First-principles data

According to r²SCAN+rVV10, Mg(ClO4)2·4H2O (C2/m) has a mean Bader charge (Mg) of 1.79 e, a mean Bader charge (H) of 0.64 e, a mean Bader charge (Cl) of 3.38 e and a mean Bader charge (O) of -1.14 e.
According to r²SCAN with HSE06's shift, amorphous In79Sn13Ga8 oxide (remark: a learned potential made the glass) has a refractive index at 633 nm of 2.129.
At the r2SCAN level, α-trigermanium tetranitride shows a density of 5.24 g/cm³, an energy above competing phases of -155 meV/atom and a cohesive energy of 4.56 eV/atom. When Ge3N4 (P31c) is measured, the density is 5.25 g/cm³ (α).
At the r2SCAN level, zinc pyroarsenate (Zn2As2O7) (C2/c) shows a bulk over shear modulus of 2.21, a longitudinal sound speed of 5.46 km/s, a transverse sound speed of 2.90 km/s, a mean sound speed of 3.24 km/s, a Debye temperature of 419 K and a minimum lattice thermal conductivity of 1.2 W/(m K).
According to r²SCAN+rVV10, Li3LaI6 (C2) has an energy above hull of 34 meV/atom, a cohesive energy of 3.28 eV/atom, a density of 4.45 g/cm³ and a formation energy with spin-orbit coupling of -1.479 eV/atom.
According to optB86b-vdW, gallium mononitride (GaN) has a formation energy of -0.59 eV/atom. In the lab, it shows a formation enthalpy of -160 kJ/mol (298 K, thermochemical tables).
At the r²SCAN+U level, NaNpSn2I8 (P2/m) shows a magnetic moment of 0.33 μB/atom.
According to r2SCAN, Ca2IrO4 (I4/mmm) has a bulk modulus of 165 GPa.
At the r²SCAN+rVV10 with HSE06 band edges level, a film of cubic lead selenide (110) on γ-Sr2GeSe4(100) shows a valence offset (film less substrate) of 1.40 eV and a conduction offset (film less substrate) of -0.919 eV.
According to r²SCAN+rVV10, the C3AsN3F8(10-1) surface (C2/c) has a surface energy of 0.13 J/m2.
According to r²SCAN+rVV10, K3Na2InBr6 (C2/m) has an energy above hull of 33 meV/atom, a cohesive energy of 3.06 eV/atom and a density of 3.28 g/cm³.
According to r²SCAN and HSE06, Sr2GdCu2GaO7 (Ima2) has a static dielectric constant of 13.9.
At the r2SCAN level, Ti2NiPt (Pmmn) (remark: the magnetic order is undecided) shows a largest atomic moment of 0.25 μB, a magnetisation of 0.00 T, a size of the spin polarisation at Fermi level of 0.00 % and a lead of parallel spins over the best other order of -4 meV per magnetic atom.
According to r²SCAN+rVV10, PtGeS4 (C2/m) has a field gradient Vzz (Ge) of -3.15 ×10²¹ V/m², a field gradient's asymmetry (Ge) of 0.67, a quadrupole coupling size (Ge) of 14.9 MHz and a highest NQR line (Ge) of 2.39 MHz.
According to r2SCAN, Ta4VRu3 (Pmmm) has a unscreened plasma energy of free electrons of 3.84 eV, a least unscreened plasma energy over polarisations of 2.83 eV, a lowest plasmon of 16.34 eV, a sunlight absorbed by an opaque piece of 40 %, a daylight through a 10 nm film of 15 % and a width of hyperbolic range of 0.00 eV.
At the r²SCAN+D3(BJ) level, ZrTiSnSe6 (P3m1) shows a computed band gap of 0.29 eV.
At the r2SCAN level, Sc2TiB6 (P6/mmm) shows a states at the Fermi level per eV per atom of its element (Sc 3d) of 0.52, a states at the Fermi level per eV per atom of its element (Ti 3d) of 0.73 and a states at the Fermi level per eV per atom of its element (B 2p) of 0.097.
At the r2SCAN level, CNAS (Ca3Al3NbSi2O14) shows a gap slope with pressure of 14.2 meV/GPa, a computed gap slope with log volume of -1.58 eV, a computed least direct gap slope with log volume of -1.26 eV and a hydrostatic bulk modulus of 111 GPa.
At the r²SCAN shifted to the HSE06 gap level, PtRuO4 (P2_1/c) shows a refractive index at 589 nm (at 26° from c) of 4.41, a refractive index at 589 nm (along b) of 4.50 and a refractive index at 589 nm (at 46° from a) of 5.01.
At the HSE06 level, Cu(i) in Si–N–O glass (36.4 at.% Si, 18.2 at.% N and 45.5 at.% O) (mean over sites) (remark: this method missed its lab check in oxides; a learned potential made the glass; HSE06 spreads holes too much in silica) shows a vertical level above valence band (charge +2 to +1) of 0.90 eV, a vertical level below conduction band (charge +2 to +1) of 4.56 eV, a vertical level above valence band (charge 0 to +1) of 1.43 eV, a vertical level below conduction band (charge 0 to +1) of 3.97 eV, a vertical level above valence band (charge 0 to -1) of 4.97 eV and a vertical level below conduction band (charge 0 to -1) of 0.52 eV.
At the r²SCAN+rVV10 level, Ge2O3(SO4) (Pmn2_1) shows a shear modulus of 14.1 GPa, a Young's modulus of 35.7 GPa, a Poisson ratio of 0.27, a density of 3.42 g/cm³, a hydrostatic bulk modulus of 13.8 GPa and a universal anisotropy index of 5.4.
At the HSE06+SOC level, ordered AlAs0.5P0.5 (P-4m2) shows a undoped conductivity over relaxation time (a, 900 K) of 5e-05 ×10¹⁸ per Ω m s and a undoped conductivity over relaxation time (c, 900 K) of 6.4e-05 ×10¹⁸ per Ω m s.
According to r²SCAN+rVV10, CsAgCuF6 (C2/c) has a bulk modulus of 41 GPa.
At the r²SCAN+rVV10 level, MgGe3Se4 (R3m) shows a volume of 22.0 Å³/atom.
At the r²SCAN+rVV10 level, CdBe4Te5 (I-4) (temperature: 300) shows a lattice thermal conductivity along c at 300 K by the Boltzmann equation in r2SCAN of 11.26 W/(m K).
According to DD-RSH-CAM, Cl(O) in BaGeOF4 (Pbcm) has a transition level above valence band (+1/-1) of 6.97 eV and a transition level below conduction band (+1/-1) of 2.33 eV.
According to r²SCAN+rVV10, NbBi2 (I4/mcm) has a field gradient Vzz (Nb) of -5.69 ×10²¹ V/m², a field gradient's asymmetry (Nb) of 0.00, a quadrupole coupling size (Nb) of 44.0 MHz, a highest NQR line (Nb) of 7.33 MHz, a field gradient Vzz (Bi) of -30.9 ×10²¹ V/m² and a field gradient's asymmetry (Bi) of 0.41.
According to r2SCAN, LaNiC2 (Amm2) has an elastic constant (C11) of 200 GPa, an elastic constant (C12) of 75.8 GPa, an elastic constant (C13) of 79.9 GPa, an elastic constant (C22) of 305 GPa, an elastic constant (C23) of 115 GPa and an elastic constant (C33) of 249 GPa.
According to r²SCAN+rVV10, averaged at 300 K, Cs2PtI4 (P4/mmm) has a mean hole mass of 4.57 mₑ.
At the r2SCAN level, BaMg3Rh2 (P6/mmm) shows a unscreened plasma energy of free electrons of 3.48 eV, a least unscreened plasma energy over polarisations of 2.54 eV, a lowest plasmon of 7.28 eV, a sunlight absorbed by an opaque piece of 45 %, a daylight through a 10 nm film of 33 % and a width of hyperbolic range of 0.00 eV.
At the r2SCAN level, Pd7Ni3 (C2/m) (remark: doubtful) shows a lattice constant c of 5.359 Å.
At the SevenNet-0 (machine-learned potential) level, CdIn4P4Se (R3m) shows a bulk modulus of 54 GPa.